Simulation summary

formula  theory  m*/m_band (DMFT)  DMFT Sommerfeld coefficient Cel/T per formula unit [mJ/(mol K²)]  DMFT instantaneous local magnetic moment [μB]  long-time μ_loc (DMFT) [μB]  calculated paramagnetic-phase band gap from dynamical mean-field theory [eV]  measured
cubic VSrO3  PBEsol+DMFT at 600 K, paramagnetic  1.65  7.8  1.58  0.39  0.0  Sommerfeld coefficient = 8.2 mJ/(mol K²) (from about 0.5 to 20 K, by heat-pulse calorimetry, on a polycrystal)